* monoclinic Cs4Cu2Cd5S8 (space group C2, #5), temperature: 300: Boltzmann equation in PET-MAD, on a structure that the potential relaxed and DFT didn't coherence fraction κ_C/κ_L at room temperature (MLIP, BTE) 39.86 %, relative contribution of four-phonon processes to the scattering of heat-carrying modes at room temperature, from the Boltzmann transport equation with a machine-learned potential 20.4 %, cutoff MFP giving half of the total lattice thermal conductivity at room temperature by the BTE with a machine-learned force field 5.5 nm, κ_lat (a axis, 300 K, MLIP-BTE) 0.50 W/m·K, lattice thermal conductivity along the b axis at room temperature from the Boltzmann transport equation with a machine-learning potential 0.41 W/m·K, c-axis κ_lat at room temperature from Boltzmann transport with a machine-learned force field 0.37 W/m·K
* beta-Ge3N4 (space group P63/m), temperature: 300: Boltzmann equation in PET-MAD, on a structure that the potential relaxed and DFT didn't coherence fraction κ_C/κ_L at room temperature (MLIP, BTE) 0.39 %, relative contribution of four-phonon processes to the scattering of heat-carrying modes at room temperature, from the Boltzmann transport equation with a machine-learned potential 5.2 %, cutoff MFP giving half of the total lattice thermal conductivity at room temperature by the BTE with a machine-learned force field 80.5 nm, κ_lat (a axis, 300 K, MLIP-BTE) 34.55 W/m·K, lattice thermal conductivity along the b axis at room temperature from the Boltzmann transport equation with a machine-learning potential 34.55 W/m·K, c-axis κ_lat at room temperature from Boltzmann transport with a machine-learned force field 97.90 W/m·K
* Bi2Se3 (space group R-3m), temperature: 300: Boltzmann equation in PET-MAD, on a structure that the potential relaxed and DFT didn't coherence fraction κ_C/κ_L at room temperature (MLIP, BTE) 8.05 %, relative contribution of four-phonon processes to the scattering of heat-carrying modes at room temperature, from the Boltzmann transport equation with a machine-learned potential 8.3 %, cutoff MFP giving half of the total lattice thermal conductivity at room temperature by the BTE with a machine-learned force field 26.5 nm, κ_lat (a axis, 300 K, MLIP-BTE) 2.40 W/m·K, lattice thermal conductivity along the b axis at room temperature from the Boltzmann transport equation with a machine-learning potential 2.40 W/m·K, c-axis κ_lat at room temperature from Boltzmann transport with a machine-learned force field 0.77 W/m·K; vs observed: thermal conductivity = 2.39 W/(m K) (in the basal plane, 300 K, less the electrons' part, lattice part), thermal conductivity = 2.4 W/(m K) (tetradymite, 300 K)